Calculated properties

formula & space group & case & functional & remark & volume [Å³ per atom] & observed \\
\hline
palladium nickel antimonide (PdNiSb) & F$\bar{4}$3m & - & MS1 & - & 16.8 & - \\
ScAsF$_8$ & C2/c & - & r2SCAN+rVV10 & - & 15.1 & - \\
calcium copper iridium oxide (Ca$_2$CuIrO$_6$) & C2/m & - & r2SCAN & - & 11.8 & - \\
YGe3N5 & P21/c & - & r2SCAN & - & 13.4 & - \\
potassium thallium vanadium bromide (KTlV$_2$Br$_8$) & R$\bar{3}$ & - & r2SCAN+U+rVV10 & - & 33.9 & - \\
ZrTa2C2 & R-3m & - & r2SCAN & - & 13.5 & - \\
Ni12SiAs3 & P4/mmm & - & r2SCAN & - & 11.0 & - \\
ordered Al$_{0.75}$Ga$_{0.25}$ & Pm$\bar{3}$m & - & SCAN & - & 16.3 & - \\
yttrium iron carbide (YFeC$_2$) & P4/nmm & - & r2SCAN & doubtful & 11.8 & - \\
Pd3Zn8 & C2/m & - & r2SCAN & - & 13.9 & - \\
calcium borohydride & P4$_2$/m & - & r2SCAN & - & 8.9 & - \\
Zr-Cr-Ni compound Zr$_2$Cr$_3$Ni & Cmcm & - & r2SCAN & - & 15.9 & - \\
lanthanum copper oxide (La$_4$CuO$_7$) & C2/m & at 20 GPa & r2SCAN & - & 13.4 & - \\
Mo2S8TiW & P-6m2 & - & rVV10 & - & 18.8 & - \\
Pt$_6$Ba$_2$SbP & C2/m & - & r2SCAN & - & 22.2 & - \\
silver platinum oxide (AgPtO$_3$) & Fd$\bar{3}$m & - & r2SCAN & - & 12.6 & - \\
tetragonal Fe3B & I-4 & - & r2SCAN & - & 9.9 & - \\
MnP2O7 & P-1 & - & r2SCAN+U & - & 11.8 & - \\
indium tin antimonide (InSn$_2$Sb$_3$) & I4/mmm & - & r2SCAN+rVV10 & - & 28.2 & - \\
indium(III) antimonide-IV & Cmcm & - & PET-OMAD-S (machine-learned potential) & - & 27.2 & InSb (F-43m): volume 33.85 Å³/atom (diffraction) \\
C$_{15}$H$_{12}$ClNO$_2$ & C2 & - & r2SCAN+rVV10 & - & 10.0 & - \\
CoNi4Ru3 & Cmm2 & - & PBEsol & - & 11.5 & - \\
C$_6$H$_2$B$_2$Cl$_2$O$_4$ & P$\bar{1}$ & at 2 GPa & HSE06+D3 & - & 11.7 & C6H2B2Cl2O4 (P-1) at ambient pressure: volume 13.04 Å³/atom (100 K, diffraction) \\
Mn2CoIn & F-43m & - & PBEsol & not the ground state & 13.9 & - \\
ZrSeTe & I212121 & +1% uniaxial strain along [010] & HSE06 & - & 39.0 & - \\
vanadium arsenide & I4$_1$md & - & PBEsol & - & 14.7 & - \\
Sc3BN4 & Imm2 & - & PET-OMat-S (machine-learned potential) & - & 12.5 & - \\
In5Se5Cl & P21/m & - & r2SCAN+rVV10 & - & 26.4 & volume 26.20 Å³/atom (diffraction) \\
Ba$_2$C$_2$Br & C2/c & - & PBEsol & - & 26.9 & - \\
CaEr3Ir7Si7 & P4/nmm & - & r2SCAN & - & 16.8 & - \\
germanium(II) oxide & Pnma & - & r2SCAN+rVV10 & - & 15.3 & - \\
alpha-lithium nitride & - & (0001) biaxial strain, ε = -2% & r2SCAN+D4 & - & 10.4 & unstrained Li3N (P6/mmm): volume 11.36 Å³/atom (diffraction) \\